{"compound": "La2Pt2Sr", "space_group": "P4/mbm", "method": "GGA-PBE", "density [g/cm³]": 8.96, "cohesive energy [eV/atom]": 5.10, "states at Fermi level [per eV per atom]": 0.85}
{"compound": "FeHfSi", "space_group": "Pnma", "method": "LDA", "density of states within about 0.4 eV of the Fermi level [states/eV per atom]": 0.539}
{"compound": "iridium tribromide", "space_group": "R-3", "method": "HSE06", "calculated least direct gap [eV]": 2.98, "calculated band gap with spin-orbit coupling [eV]": 2.80}
{"compound": "LaP2Th", "space_group": "P4/mmm", "method": "GGA-PBEsol", "volume [Å³ per atom]": 25.4}
{"compound": "zirconium oxide", "space_group": "Pca2_1", "method": "GGA-PBE", "longest distance from Zr to its first shell of neighbours [Å]": 2.298}
{"compound": "WRe3B5", "space_group": "P63mc", "method": "GGA-PBE", "volume [Å³ per atom]": 10.4}
{"compound": "K2O6SnTe", "space_group": "P-31c", "method": "r²SCAN+rVV10", "density [g/cm³]": 4.53, "cohesive energy [eV/atom]": 4.23}
{"compound": "AuK5Sb2", "space_group": "R-3m", "method": "r²SCAN+rVV10", "volume [Å³ per atom]": 35.8}
{"compound": "Ca2MnO5Tl", "space_group": "Ima2", "method": "r²SCAN+U", "volume [Å³ per atom]": 12.7}
{"compound": "elemental silver", "method": "r²SCAN", "volume [Å³ per atom]": 17.3, "experimental value": "volume = 17.06 Å³/atom (diffraction)"}
{"compound": "CsY3Zn4Te2", "space_group": "P-6m2", "method": "r²SCAN", "energy of formation [eV per atom]": -0.91}
{"compound": "YAu6In", "space_group": "P4/mmm", "method": "GGA-PBE", "density [g/cm³]": 14.64, "energy above competing phases [meV/atom]": 43, "cohesive energy [eV/atom]": 3.48, "states at Fermi level [per eV per atom]": 0.40}